DFT results

formula; symmetry; case; functional; remark; result; expt.
monoclinic AlNb; P2_1/m; at the lattice parameters of VAl; LDA; -; "mean density of states in a window of roughly ±0.2 eV centred on EF 0.594 states/eV per atom; Fermi velocity averaged over the Fermi surface 4.012 10⁵ m/s"; -
NaZnF3; R3c; -; vdW-DF3-opt2; -; formation energy per atom -2.62 eV atom⁻¹; NaZnF3 (Pnma): formation enthalpy -1341 kJ/mol, or -2.779 eV/atom (powder, 298 K, quantitative DTA of the reaction NaF + ZnF2)
orthorhombic CdAg2SiSe2S2; Fmm2; -; r2SCAN + spin-orbit coupling; The undoped crystal's own electrons and holes change the coefficient by 10 μV/K or more up to 10¹⁸ per cm³ at 900 K, and the second set's often at heavier doping and lower temperature too. Those values hang on the gap, and on giving electrons and holes the same relaxation time. r2SCAN usually makes a gap too narrow. HSE06 gives these bands a gap of 1.54 eV; "undoped electrical conductivity over relaxation time at 600 K 0.00053 ×10¹⁸ per Ω m s; undoped electrical conductivity over relaxation time at 900 K 0.021 ×10¹⁸ per Ω m s"; -
Ba3Lu4O9; R3; +1.2% biaxial strain in the (10-10) plane; GGA-PBEsol; -; "strain energy 3.077 meV per atom; mean in-plane normal stress in the tension-positive convention 2.558 GPa"; -
cubic Al5S8; F-43m; -; HSE06; -; magnitude of the largest S magnetic moment within atomic spheres 0.16 μ_B; -
triclinic C2ClNO; P-1; at 3 GPa; r2SCAN+D3(BJ); -; min. optical phonon freq. at Γ (imag. as negative) 90.80 1/cm; -
hexagonal PbRhSc3Y3Si; P-6; biaxially strained by -3.6% in the (0001) plane; vdW-DF3-opt2; -; cell volume per atom 22.7 Å3/atom; -
cubic Au4LaAs; F-43m; -; r²SCAN; -; "wavelength at the reflectance minimum 600 nm; reflectance at the dip 52 %"; -